Simulation summary

- InF3 (Pm-3m): GW (G0W0 from PBE) calculated lowest direct band-gap energy E_dir 8.335 eV [experiment: InF3 (R-3c): band gap 8.2 eV]
- rubidium copper fluoride (RbCuF6) (R-3, rhombohedral), on the lattice of RbAuF6: hybrid DFT (HSE06) calculated lowest direct band-gap energy E_dir 2.721 eV, harmonic average of the effective mass of holes over crystal directions 7.364 m_e
- ordered Mg0.5Hg0.25Zn0.25Te (Pmm2, orthorhombic): N12 calculated lowest direct band-gap energy E_dir 1.012 eV
- potassium sodium gold phosphide (KNa2Au3P2) (R-3m, rhombohedral), +3% shear strain between [1-100] and [0001]: DFT (PBEsol) calculated lowest direct band-gap energy E_dir 0.396 eV
- magnesium tin zinc oxide (MgSnZn2O4) (Cm, monoclinic), (010) surface, 6.7 Å film: hybrid DFT (HSE06) calculated lowest direct band-gap energy E_dir 3.241 eV
- rubidium rhodium sulfide (RbRhS2) (R3m, rhombohedral): DD-r2SCANH calculated lowest direct band-gap energy E_dir 2.184 eV
- hafnium tin platinum selenide (HfSnPtSe6) (R3, rhombohedral): HSE06+D3(BJ) calculated lowest direct band-gap energy E_dir 1.857 eV, harmonic average of the effective mass of holes over crystal directions 0.524 m_e
- BrTe (C2/m, monoclinic), +3.38% shear strain between [010] and [100]: HSE06@PBE calculated lowest direct band-gap energy E_dir 1.538 eV
- Mg2O8P2Sr (P-3, trigonal), (10-11) surface, 3.9 Å film: HSE12s calculated lowest direct band-gap energy E_dir 5.905 eV
- BrO4Tl (Pnma, orthorhombic): DFT-LDA calculated lowest direct band-gap energy E_dir 3.216 eV
- HfLiNaO6Te (R3, rhombohedral): DFT (r2SCAN) calculated lowest direct band-gap energy E_dir 3.885 eV
- ordered Cd0.25Hg0.25Zn0.5Se (P3m1, trigonal): DD-r2SCANH calculated lowest direct band-gap energy E_dir 1.306 eV
- strontium bismuth oxide (SrBi2O4) (C2/m, monoclinic), +2% uniaxial strain along [001]: HSE06+D3(BJ) calculated lowest direct band-gap energy E_dir 3.838 eV, E_strained − E_unstrained 0.664 meV atom⁻¹, uniaxial tensile stress (negative in compression) 0.576 GPa
- lead tin selenide (Pb3SnSe4) (R-3m, rhombohedral): GW (G0W0 from r2SCAN) calculated lowest direct band-gap energy E_dir 0.433 eV
- Lu3NbO7 (Cmcm): hybrid DFT (HSE06) calculated lowest direct band-gap energy E_dir 4.305 eV, harmonic average of the effective mass of holes over crystal directions 2.291 m_e [experiment: Lu3NbO7 (alloy, Fm-3m): band gap 3.8 eV (absorption edge in optical transmission)]
- Cl5Cs2GeI (I4mm, tetragonal), +0.75% biaxial strain in the (110) plane: DFT (PBEsol) calculated lowest direct band-gap energy E_dir 1.070 eV
- MgLa2SiO6 (R-3), -3.6% biaxial strain in the (0001) plane: hybrid DFT (HSE06) calculated lowest direct band-gap energy E_dir 5.134 eV, E_strained − E_unstrained 37.64 meV atom⁻¹, average in-plane stress (tensile positive) -15.72 GPa
- As2SiZn (Pna2_1, orthorhombic): DFT (r2SCAN) calculated lowest direct band-gap energy E_dir 1.496 eV [experiment: As2SiZn (I-42d): smallest direct gap 2.13 eV (300 K, A transition, electroreflectance)]
- ordered CdSn0.5Si0.5As2 (I-4, tetragonal), (100) surface, 14.9 Å film: hybrid DFT (HSE06) calculated lowest direct band-gap energy E_dir 1.353 eV
- GeLi4N6SnSr3 (Cm, monoclinic): MS0 calculated lowest direct band-gap energy E_dir 2.365 eV
- 4H-S2Sn, +1.8% shear strain between [0001] and [1-100]: B3LYP calculated lowest direct band-gap energy E_dir 2.997 eV [experiment: unstrained S2Sn (CdI2 type (C6), P-3m1): smallest direct gap 2.88 eV (direct transition, optical absorption)]
- CO3Sr (R3m, rhombohedral), -1% uniaxial strain along [1-100]: hybrid DFT (HSE06) calculated lowest direct band-gap energy E_dir 6.451 eV, E_strained − E_unstrained 0.480 meV atom⁻¹, uniaxial tensile stress (negative in compression) -1.170 GPa
- ordered CdS0.2Te0.8 (R3m, rhombohedral), +1.6% uniaxial strain along [1-100]: rVV10 (remark: doubtful: the gap is so narrow that the bands may be crossed or inverted) calculated lowest direct band-gap energy E_dir 0.063 eV
- Al5P2Sb3 (I-4m2), (100) surface, 6.2 Å film: hybrid DFT (HSE06) calculated lowest direct band-gap energy E_dir 0.768 eV